Simulation summary

compound	symmetry	system	functional	remark	result	observed
PdNTe	P21/c	-	r²SCAN+rVV10	-	spectral width of the hyperbolic regime 0.35 eV; absorptive part ε2 of the interband dielectric function averaged from 800 to 2500 nm 17	-
GaMoO4	I41md	-	r²SCAN+U	-	maximum local magnetic moment 0.54 Bohr magnetons; μ_0M_s 0.00 T; energy change from FM to the most stable non-FM ordering -9 meV per magnetic atom	-
Bi	Pnma	-	r²SCAN+rVV10	-	average atomic basin volume of bismuth from Bader analysis 34.7 Å3	-
Ba2CaAl2As4	C2/m	C-for-As substitution (CAs), Wyckoff site 4i, x = 0.21, y = 0, z = 0.18	DD-RSH-CAM	-	(0/-) acceptor level above the valence band 0.04 eV; (0/-) acceptor level below the conduction band 0.87 eV	-
NaAg2MnBr6	R3	-	r²SCAN+U+rVV10	-	Mn–Br nearest-neighbor distance 2.69 angstrom; Ag–Br nearest-neighbor distance 2.74 angstrom; Na–Br nearest-neighbor distance 2.87 angstrom	-
Rb5ErMo4O16	P2/c	-	HSE	4f levels left out	calculated direct gap Eg^dir 5.62 eV	-
BeCa3O4	I-42m	-	MACE-MPA-0 (machine-learned potential)	doubtful: it relaxed to a cell whose proportions differ from the given one's by over 8%	average volume per atom 13.9 A^3/atom	-
LaRhGa3	Cmcm	-	r²SCAN	-	modulus of rigidity 52.1 GPa; Young's modulus of elasticity 133 GPa; Poisson's ratio σ 0.28; mass per unit volume 7.70 g/cm^3; bulk modulus 99.8 GPa; universal elastic anisotropy (AU) 0.14	-
PbTe	P63/mmc	biaxial ε∥ = -1.2%, (11-20) plane	TM	-	calculated band gap 0.00 eV	unstrained PbTe (rock salt, Fm-3m): band gap 0.19 eV (4 K, earlier experiment)
HfIrZn	Cmcm	-	r²SCAN	-	Hf 5d partial density of states at the Fermi level per eV per Hf atom 0.42; Ir 5d partial density of states at the Fermi level per eV per Ir atom 0.18; Zn 3d partial density of states at the Fermi level per eV per Zn atom 0.010	-
LiSrB3S6	Cc	-	r²SCAN+rVV10	-	average volume per atom 20.5 A^3/atom	volume 20.75 Å³/atom (diffraction)
LaBi3O4Cl4	Amm2	-	r²SCAN	-	mean net atomic charge of La from Bader analysis 2.16 e; mean net atomic charge of Bi from Bader analysis 1.94 e; mean net atomic charge of O from Bader analysis -1.26 e; mean net atomic charge of Cl from Bader analysis -0.73 e	-
BaHgIn3	I-4m2	-	r²SCAN	-	bulk modulus B0 40 GPa	-
Sc6NbAl3	P21/m	-	r²SCAN	-	formation energy per atom -0.25 eV/atom	-
Ti5Cr	Cmmm	under +4.5% shear between [001] and [010]	r²SCAN+rVV10	-	DOS within ~0.2 eV of EF 1.133 states/eV per atom	-
Ta5N6 (1 0 -1)	C2/m	-	r²SCAN	-	work function Φ 3.03 eV	-
ZrMn2Ga4	I4/mmm	-	r²SCAN	-	formation energy per atom -0.35 eV/atom	-
FrRbTl2Cl8	I-4	-	r²SCAN+rVV10	-	ΔE_hull 42 meV atom⁻¹; mass per unit volume 4.05 g/cm^3; formation enthalpy with spin-orbit coupling -1.406 eV/atom	-
PbHg2SeTe2	P3m1	-	r²SCAN+rVV10	-	DOS within ~0.2 eV of EF 0.276 states/eV per atom	-
KLaTi2O6	P4/mmm	N-for-O substitution (NO) (site 2 of 3), 8.33% N doping	r²SCAN	-	cell parameter a 3.910 angstrom; unit cell dimension c 7.895 angstrom; avg. dopant–NN distance (2 neighbors) 2.037 angstrom; change in cell volume per atom 0.932 %	-
NiSnF6	R-3	-	vdW-DF-C09	doubtful: it relaxed to a cell whose proportions differ from the given one's by over 8%	largest on-site spin moment 1.662 Bohr magnetons	-
Hf2TiS4	C2/m	-	r²SCAN	-	formation energy per atom -1.68 eV/atom	-
Mg2CdSeS2	Cmc21	-	r²SCAN+rVV10	-	calculated band gap of the nonpolar reference structure 2.10 eV	-
ZrS2	R-3m	native Zr interstitial (Zr_i), growth conditions giving the lowest defect formation energy	r²SCAN+rVV10 with HSE06 band edges	further charges may be stable; Its formation energy is below zero at every Fermi level, so either the crystal takes up this defect in bulk, or a competing phase that would limit it isn't listed	E_form (EF at midgap) -3.62 eV	-